First-principles data

## trigonal VO2F [P3_1]
DFT-r2SCAN results
r2SCAN gap without the coupling: 2.39 eV

## tetragonal WFe3Sr4O12 [P4/mmm]
r²SCAN+U results
log moment slope with log volume: 0.09
hydrostatic bulk modulus: 166 GPa

## hexagonal In3Co2La3 [P-62m]
DFT-r2SCAN results
volume: 26 Å³ per atom

## trigonal Ag2Se [P-3m1]
r²SCAN+D4 results
volume: 21 Å³ per atom
observed: Ag2Se (P212121): volume = 19.80 Å³/atom (diffraction)

## rhombohedral Cr8Co3NiS16 [R3m]
DFT-r2SCAN results
energy above hull: 5 meV/atom
cohesive energy: 4.28 eV/atom
density: 3.99 g/cm³

## Sc3AlCrN5 [P3m1]
DFT-r2SCAN results
density: 4.61 g/cm³
energy above competing phases: 173 meV/atom
cohesive energy: 5.95 eV/atom

## Ce3NiPt2Pb2Sn [Amm2]
DFT-r2SCAN results
field gradient Vzz (Sn): -8.75 ×10²¹ V/m²

## monoclinic MoInO4 [C2/c]
r²SCAN+U results
elastic constant (C11): 311 GPa
elastic constant (C12): 91.2 GPa
elastic constant (C13): 188 GPa
elastic constant (C22): 178 GPa
elastic constant (C23): 124 GPa
elastic constant (C33): 280 GPa

## monoclinic Tm2SiO5 [P2_1/c]
DFT-r2SCAN results
remark: 4f levels left out
calculated gap slope with log volume: -4.88 eV

## Cs2CdTe2 [Ibam]
DFT (LDA) results
remark: doubtful: it includes the strain energy of another functional's geometry
formation energy: -0.9 eV per atom

## monoclinic Zn2MgO3 [Cc]
DFT-r2SCAN results
electron Frohlich coupling: 0.993
electron polaron binding: 74 meV
electron polaron mass: 0.33 m_e
hole Frohlich coupling: 2.93
hole polaron binding: 226 meV
hole polaron mass: 4.0 m_e

## monoclinic HgCu2GeTe2Se2 [C2], electrons in the conduction band
HSE06 + SOC results
Seebeck coefficient at 300 K (doping 1e+18 per cm³): -164 μV/K
Seebeck coefficient at 300 K (doping 1e+19 per cm³): -106 μV/K
Seebeck coefficient at 300 K (doping 1e+20 per cm³): -49 μV/K

## monoclinic WCuSr2O6 [C2/m]
DFT-PBEsol results
net magnetic moment: 0.1 μB per atom

## Ca3Rh(CN)3 [P63/m], holes
r²SCAN + SOC results
remark: The undoped crystal's own electrons and holes change the coefficient by 10 μV/K or more up to 10¹⁸ per cm³ at 600 K and up to 10¹⁹ at 900 K, and the second set's often at heavier doping and lower temperature too. Those values, of which some even have their sign reversed, hang on the gap, and on giving electrons and holes the same relaxation time. r2SCAN usually makes a gap too narrow. HSE06 gives these bands a gap of 1.29 eV
Seebeck coefficient at 300 K (doping 1e+18 per cm³): 772 μV/K
Seebeck coefficient at 300 K (doping 1e+19 per cm³): 573 μV/K
Seebeck coefficient at 300 K (doping 1e+20 per cm³): 375 μV/K
Seebeck coefficient at 300 K (doping 1e+21 per cm³): 178 μV/K

## monoclinic ordered In0.4Ga0.6As [Cm]
mBEEF results
calculated widest gap near the Fermi level: 0.317 eV
calculated gap between filled and empty levels: 0.317 eV
observed: In0.4Ga0.6As (alloy, F-43m): band gap = 0.9 eV (polycrystal, direct, n-type, extrapolated to 0 K, optical absorption)

## tetragonal Ni9CoTi2 [P4/mmm]
DFT-r2SCAN results
colour CIELAB (L*): 84
colour CIELAB (a*): 1
colour CIELAB (b*): -2
colour CIELAB (C*): 2

## monoclinic NpCa3Na2S6 [C2/m]
DFT-r2SCAN results
mean electron effective mass: 6.10 electron masses

## TaVRh2 [P4/mmm]
DFT-r2SCAN results
remark: With all its spins parallel, the crystal lies 13 meV per spin above this order in r2SCAN, which is far more than in the model. So its spins don't follow the model, and none of these values can be relied on
Curie Weiss temperature: 254 K

## trigonal MoCrGaTe4 [P3]
r²SCAN+rVV10 results
density: 6.22 g/cm³
energy above competing phases: 111 meV/atom
cohesive energy: 3.53 eV/atom
states at Fermi level: 0.28 per eV per atom

## monoclinic NpAg3I2Cl6 [C2/m]
r²SCAN+rVV10 results
cohesive energy: 3.24 eV/atom
density: 5.11 g/cm³
formation energy with spin-orbit coupling: -1.145 eV/atom

## trigonal PdCoBiO6 [P-31c]
r²SCAN+U results
absorption of a small sphere in water (400 to 700 nm): 11 μm²/μm³
absorption of a small sphere in water (700 to 1350 nm): 6.6 μm²/μm³

## cubic AlNiRuMn [F-43m], [001] axis strained uniaxially by +0.75%
DFT-HSE06 results
calculated band gap: 0.0 eV

## Ta3RhPt2 [P4/mmm]
DFT-r2SCAN results
calculated band gap with spin-orbit coupling: 0.00 eV

## orthorhombic SnNb5TiTe [Fmmm]
r²SCAN+rVV10 results
density: 8.67 g/cm³
cohesive energy: 5.90 eV/atom
states at Fermi level: 0.77 per eV per atom